L21 Pd2TiSn: theory against experiment

Lattice constant a: calculated: GGA-PBE 6.469 Å; HSEsol 6.349 Å; BEEF-vdW 6.5 Å; GGA-PBEsol 6.378 Å; r2SCAN meta-GGA 6.418 Å; HSE06+D3 6.301 Å; revPBE+D3 6.343 Å; r2SCAN+rVV10 6.394 Å; AM05 6.372 Å; DFT-LDA 6.321 Å; B3LYP 6.501 Å; HSE06 hybrid DFT 6.406 Å; optB86b-vdW 6.418 Å; vdW-DF-cx 6.388 Å | experiment: 6.335 Å (cubic MnCu2Al-type full Heusler, 300 K, powder XRD)